Computed values

1. amorphous Ga2O3, interstitial silver (Ag_{i}), mean over sites: HSE06 (remark: this method failed its lab check; a learned potential made the glass; only 1 of 6 sites gave a value) Anderson effective correlation energy U for the +1 charge state 2.56 eV, Anderson effective correlation energy U for the 0 charge state -1.21 eV
2. intermetallic IrRhNi4Al6 (space group I4mm, tetragonal): PET-OMat-S (machine-learned potential) K_0 172 GPa
3. potassium scandium indium iodide K2ScInI6 (space group R3, rhombohedral): r2SCAN+rVV10 ΔE_f -1.3 eV per atom
4. Heusler Fe2CrAl: r2SCAN Fe-3d N(E_F) per eV per Fe atom 0.66, Cr-3d N(E_F) per eV per Cr atom 0.73, Al-3p N(E_F) per eV per Al atom 0.18
5. intermetallic VW3Mo2 (space group Cmmm, orthorhombic): r2SCAN g(E_F) 0.45 per eV per atom
6. TaV2Ru (space group F-43m): r2SCAN interband contribution to ε_2 at 3 eV 22, interband contribution to ε_2 at 5 eV 16
7. S6 Se4 Sn3 V2 (space group P3m1, trigonal), +3% uniaxial strain along [11-20], other dimensions held: rev-vdW-DF2 magnetic moment 0.1 μ_B/atom
8. intermetallic Ba2AgAu (space group P21/m, monoclinic): r2SCAN reflectivity at 450 nm 35 %, reflectivity at 550 nm 54 %, reflectivity at 633 nm 57 %, reflectivity at 650 nm 58 %
9. La5 Sb1 Se4 (space group I4/mmm, tetragonal): r2SCAN+rVV10 centre of gravity of the occupied Sb 5p states with respect to the Fermi energy -2.54 eV, electron occupation of the 4p subshell per selenium atom 4.5, centre of gravity of the occupied Se 4p states with respect to the Fermi energy -4.39 eV
10. intermetallic V2CoRh3 (space group Cmmm, orthorhombic): r2SCAN CIE L* 86, CIELAB red-green coordinate a* 1, colour coordinate b* 0.00, CIELAB chroma C* 1
11. intermetallic WNi2 (space group Immm, orthorhombic): r2SCAN K_0 277 GPa
12. SmHoY2N4 (space group P2/m): r2SCAN ΔE_f -1.9 eV per atom
13. strontium titanium vanadium oxide SrTiV2O8 (space group C2/m, monoclinic): r2SCAN optical permittivity ε_opt 4.21, lattice contribution to the static dielectric constant 17.4, optical index n 2.05, n_max − n_min 0.189, R (below E_g) 0.119, electronic polarizability volume 21.3 Å³ per formula unit
14. intermetallic NbVWMo2 (space group P21/m, monoclinic): r2SCAN real part of the dielectric function at 633 nm -2.4, Im(ε) at 633 nm 27
15. erbium nickel iodide Er6NiI10 (space group P-1, triclinic): r2SCAN+rVV10 shifted to the HSE06 gap refractive index n for 589 nm light polarised at 49° to the c axis 1.88, refractive index at 589 nm in another direction 49° from the c axis 1.92, 589 nm refractive index along an indicatrix axis inclined at 39° to a 2.13
16. intermetallic MgHf3Ru2 (space group P4/mmm, tetragonal): r2SCAN (remark: metallic, and in good metals electrons carry most of the heat) bulk-to-shear modulus ratio 1.72, longitudinal speed of sound 4.55 km s⁻¹, shear wave velocity 2.60 km s⁻¹, average acoustic velocity 2.89 km s⁻¹, Debye temperature 328 K, minimum lattice thermal conductivity 0.79 W m-1 K-1
17. magnesium mercury cadmium selenide MgHgCd2Se4 (space group I-42m, tetragonal): r2SCAN and r2SCAN+rVV10 (remark: signs depend on the cell's orientation) ionic contribution to the electro-optic coefficient r63 -3.57 pm/V, ionic contribution to the electro-optic coefficient r41 -1.67 pm/V
18. Ca1 S1 Se1 Zn1 (space group P63mc, hexagonal): SCAN average volume per atom 27 A^3/atom
19. LaSeF (space group P63/mmc), Cl on Se's site, in the growth that favours it most: r2SCAN with HSE06 band edges (remark: further charges may be stable) formation energy at the VBM for charge state +1 -2.32 eV
20. C10H8CdN2O2S2 (space group P21/c, monoclinic): r2SCAN+rVV10 calculated band-gap energy 2.4 eV
21. InAlAs2 (space group P3m1): r2SCAN a-axis lattice constant 4.151 Å, c 6.848 Å, ρ_calc 4.739 g cm⁻³, mean nearest-neighbor separation 2.504 Å
22. intermetallic MgRh2Zn2 (space group P4/mbm, tetragonal): r2SCAN unscreened free-electron (Drude) plasma energy 3.13 eV, minimum unscreened plasma energy over polarizations 2.70 eV, lowest-energy plasmon 15.08 eV, localised surface plasmon Q factor (−ε_1/ε_2) for 633 nm light 0.20, solar absorptivity of the opaque material 41 %, T_lum (film thickness 10 nm) 30 %
23. As1 La4 Sb1 Te2 (space group P2/m, monoclinic): r2SCAN+rVV10 bandgap calculated with spin–orbit coupling (SOC) 0.00 eV
24. ullmannite NiSbS: r2SCAN average volume per atom 17 A^3/atom; vs lab value: volume 17.41 Å³/atom (diffraction)